DFT results

Within HSE06 hybrid DFT, CaPd(CO3)2 (R-3) is found to have a theoretical minimum direct band gap of 3.30 eV.
Within HSE06 hybrid DFT, magnesium nitrate (Mg(NO3)2) (Pca21) is found to have a theoretical minimum direct band gap of 5.73 eV and a theoretical fundamental gap including spin–orbit effects of 5.71 eV.
Within HSE06 hybrid DFT, K2Sc2Bi2O (I4/mmm) is found to have a theoretical minimum direct band gap of 0.22 eV, a theoretical fundamental gap including spin–orbit effects of 0.26 eV and a theoretical spin-orbit-corrected direct band-gap energy of 0.29 eV.
Within HSE06 hybrid DFT, MnICl (P21/c) is found to have a theoretical minimum direct band gap of 3.73 eV and a theoretical fundamental gap including spin–orbit effects of 3.63 eV.
MgInGaS4 (I-4) was studied in HSE06 hybrid DFT, where its theoretical minimum direct band gap equals 3.34 eV and its theoretical fundamental gap including spin–orbit effects equals 3.31 eV.
C2H2O4 (P21/c) was studied in HSE06 hybrid DFT, where its theoretical minimum direct band gap equals 5.21 eV and its theoretical fundamental gap including spin–orbit effects equals 4.98 eV.
LiEuLuS3 (C2/m) was studied in HSE06 hybrid DFT, where its theoretical minimum direct band gap equals 0.97 eV.
Within HSE06 hybrid DFT, Ba3InP3 (Cmce) is found to have a theoretical minimum direct band gap of 1.28 eV and a theoretical fundamental gap including spin–orbit effects of 1.28 eV.
Cs2AgTaTe4 (Fddd) was studied in HSE06 hybrid DFT, where its theoretical minimum direct band gap equals 1.97 eV and its theoretical fundamental gap including spin–orbit effects equals 1.68 eV.
Li4PdIrO6 (C2) was studied in HSE06 hybrid DFT, where its theoretical minimum direct band gap equals 1.52 eV.
Within HSE06 hybrid DFT, Na2CoS2 (Ibam) is found to have a theoretical minimum direct band gap of 3.46 eV.
SnO(SO4) (C2/c) was studied in HSE06 hybrid DFT, where its theoretical minimum direct band gap equals 5.01 eV, its ρ_calc equals 4.11 g cm⁻³ and its decomposition energy (negative if stable) equals 17 meV atom⁻¹.
Cs2RbGaF6 (Fm-3m) was studied in r2SCAN meta-GGA, where its theoretical minimum direct band gap equals 7.20 eV.
TlYTe4 (P4/nbm) was studied in r2SCAN meta-GGA, where its theoretical minimum direct band gap equals 1.30 eV.
Within HSE06 hybrid DFT, C11H16O3 (C2221) is found to have a theoretical minimum direct band gap of 7.66 eV and a theoretical fundamental gap including spin–orbit effects of 7.66 eV.
K2Zn2AsP (P-6m2) was studied in r2SCAN+rVV10, where its theoretical minimum direct band gap equals 1.02 eV.
Within HSE06 hybrid DFT, Os4Te3Se5 (Pm) is found to have a theoretical minimum direct band gap of 1.25 eV.
Within r2SCANh, Cs2SbBr5 (I4mm) is found to have a theoretical minimum direct band gap of 3.73 eV, a ρ_calc of 3.95 g cm⁻³ and a decomposition energy (negative if stable) of 15 meV atom⁻¹.
Na3MgCo2O6 (C2) was studied in HSE06 hybrid DFT, where its theoretical minimum direct band gap equals 2.95 eV.
Within r2SCAN meta-GGA, Ra3Nb2O2(PO4)4 (P-1) is found to have a theoretical minimum direct band gap of 3.89 eV and a theoretical fundamental gap including spin–orbit effects of 3.87 eV.
Cd2CoF6 (P42/mnm) was studied in HSE06 hybrid DFT, where its theoretical minimum direct band gap equals 3.40 eV.
Within HSE06+D3, 2H-SnS2 (P-3m1) is found to have a theoretical minimum direct band gap of 2.84 eV, a ρ_calc of 4.65 g cm⁻³ and a decomposition energy (negative if stable) of -81 meV atom⁻¹. Measurements on it find a smallest direct gap of 2.88 eV (CdI2 type (C6), direct transition, optical absorption) and a density of 4.5 g/cm³ (berndtite, synthetic).
manganese(III) phosphate (MnPO4) (P-1) was studied in r2SCAN+U, where its theoretical minimum direct band gap equals 1.79 eV.
Within HSE06 hybrid DFT, VNICl3 (P-1) is found to have a theoretical minimum direct band gap of 2.42 eV and a theoretical fundamental gap including spin–orbit effects of 2.29 eV.
phosphenic fluoride (PO2F) (P212121) was studied in HSE06 hybrid DFT, where its theoretical minimum direct band gap equals 7.79 eV and its theoretical fundamental gap including spin–orbit effects equals 7.71 eV.
Cs2Sc2PaS6 (C2/m) was studied in HSE06 hybrid DFT, where its theoretical minimum direct band gap equals 1.64 eV.
KInSb (C2/m) was studied in HSE06 hybrid DFT, where its theoretical minimum direct band gap equals 0.85 eV, its theoretical fundamental gap including spin–orbit effects equals 0.52 eV and its theoretical spin-orbit-corrected direct band-gap energy equals 0.75 eV.
Within HSE06 hybrid DFT, GaSnI2Cl (Cmcm) is found to have a theoretical minimum direct band gap of 2.51 eV, a theoretical fundamental gap including spin–orbit effects of 2.21 eV and a theoretical spin-orbit-corrected direct band-gap energy of 2.24 eV.
Within HSE06 hybrid DFT, KBOF3 (P-1) is found to have a theoretical minimum direct band gap of 6.80 eV.
Y2MoN4 (Fddd) was studied in r2SCAN meta-GGA, where its theoretical minimum direct band gap equals 1.34 eV.
RbMgH2F (P4/mmm) was studied in HSE06 hybrid DFT, where its theoretical minimum direct band gap equals 5.12 eV and its theoretical fundamental gap including spin–orbit effects equals 3.85 eV.
La3LuSe6 (Pnnm) was studied in r2SCAN+D4, where its theoretical minimum direct band gap equals 0.74 eV. In the lab, it shows a band gap of 1.26 eV (powder, diffuse reflectance).